chalcopyrite CdGeAs2 [I-42d] by r2SCAN+rVV10 => bulk modulus 64 GPa; vs expt.: bulk modulus = 69.9 GPa (from the measured elastic constants of Hailing et al. 1982)
GaPt7Ca2P3 [I-4m2] by r2SCAN meta-GGA => bulk modulus 165 GPa
AlRu3Ti4 [Pmmm] by r2SCAN meta-GGA => bulk modulus 199 GPa
Ga2Cu [Fm-3m] by r2SCAN meta-GGA => bulk modulus 92 GPa
KGe2N3 [Cmc2_1] by r2SCAN meta-GGA => bulk modulus 157 GPa
GaPt8 [I4/mmm] by r2SCAN meta-GGA => bulk modulus 260 GPa
SnFeZnO4 [P4_122] by r2SCAN+U => bulk modulus 158 GPa
Rh4Mn3Mg [Pmmm] by r2SCAN meta-GGA => bulk modulus 163 GPa
V2LiO4 [Imma] by r2SCAN+U => bulk modulus 124 GPa
Zn3Au4Ba2Ge [P-4m2] by r2SCAN meta-GGA => bulk modulus 69 GPa
In3La2Ba [P4/mmm] by r2SCAN meta-GGA => bulk modulus 40 GPa
AuSc4GeC2 [P-6m2] by r2SCAN meta-GGA => bulk modulus 110 GPa
LaAlF6 [R-3m] by r2SCAN meta-GGA => bulk modulus 122 GPa
FeN [P4_2/mmc] by r2SCAN meta-GGA => bulk modulus 185 GPa; vs expt.: FeN (P63/mmc): bulk modulus = 185 GPa (single crystal, single-crystal synchrotron XRD in a diamond anvil cell)
SnZrOs2 [Fm-3m] by r2SCAN meta-GGA => bulk modulus 232 GPa
Rh2SrSiGe [P4/nmm] by DFT (PBEsol) => bulk modulus 127 GPa
Ni3TeO6 [P2_1/c] by r2SCAN+U => bulk modulus 161 GPa
PtCoW2 [Pmmm] by r2SCAN meta-GGA => bulk modulus 277 GPa
BiCaSbF8 [Cm] by rVV10 => bulk modulus 46 GPa
V4MoS8 [P63/mmc] by r2SCAN meta-GGA => bulk modulus 78 GPa
Pb3Ge2Sn [I-4m2] by DFT (PBEsol) => bulk modulus 40 GPa
PS3 [C2] by r2SCAN+rVV10 => bulk modulus 15 GPa
Zr8Rh3Ag [P4/mmm] by r2SCAN meta-GGA => bulk modulus 131 GPa
PdMgSc2 [P4/mmm] by r2SCAN meta-GGA => bulk modulus 69 GPa